[GGA-PBEsol] LuNiGa [P-6m2]: volume = 16.9 Å³ per atom
[mBEEF] Na2N3Br [P4/mbm]: volume = 17.3 Å³ per atom
[HSE06+D3] scandium tellurate (Sc2TeO6) [P321]: volume = 11.5 Å³ per atom
[r²SCAN] TiCu9 [C2/m]: volume = 11.9 Å³ per atom
[r²SCAN] Zr2Ir3Pt3 [P63/mmc]: volume = 15.8 Å³ per atom
[r²SCAN] Li2In2SiS6 [Cc]: volume = 22.3 Å³ per atom [experiment: volume = 21.87 Å³/atom (296 K, diffraction)]
[MACE-MPA-0+D3(BJ) (machine-learned potential)] In2Sc3GaN6 [Pm]: volume = 11.4 Å³ per atom
[r2SCAN+rVV10] NaGeP [P6_3mc]: volume = 21.2 Å³ per atom
[r2SCAN+rVV10] AsP [R3m]: volume = 27.1 Å³ per atom
[r2SCAN+D3(BJ)] C4H5N3O5 [P-1], at 1 GPa: volume = 8.9 Å³ per atom [experiment: C4H5N3O5 (P-1) at ambient pressure: volume = 9.84 Å³/atom (170 K, diffraction)]
[N12] Pb6SSe4Te [P3m1], -1.2% biaxial strain in the (0001) plane: volume = 29.0 Å³ per atom
[r²SCAN] ErHPo [P-6m2]: volume = 20.1 Å³ per atom
[r2SCAN+rVV10] CaSc4Sb5 [Immm]: volume = 26.3 Å³ per atom
[r²SCAN] LaIr3Sn2 [P6/mmm]: volume = 20.2 Å³ per atom
[r²SCAN] La3Mg2Al7 [R-3m]: volume = 22.0 Å³ per atom
[SevenNet-0 (machine-learned potential)] TiWNi2Zn2 [P-3m1]: volume = 13.5 Å³ per atom
[PBEsol+D3(BJ)] ordered InAs0.2Sb0.8 [I-4]: volume = 32.6 Å³ per atom
[EAM (force field)] TiAl6 [C2/m]: volume = 16.4 Å³ per atom
[r2SCAN+rVV10] Sc5Co [C2/m]: volume = 21.3 Å³ per atom
[r2SCAN+rVV10] In2SiTe5 [P-1]: volume = 36.3 Å³ per atom
[DFT-LDA] Zr5Sn3 [P63/mcm]: volume = 21.6 Å³ per atom
[r2SCAN+U] La2Co2O7 [I-4]: volume = 12.8 Å³ per atom
[PBE0] Si2(CN2)N2 [Aea2]: volume = 13.2 Å³ per atom
[r2SCAN+D3(BJ)] NbW2S5Te [Cm], -0.5% biaxial strain in the (010) plane: volume = 19.5 Å³ per atom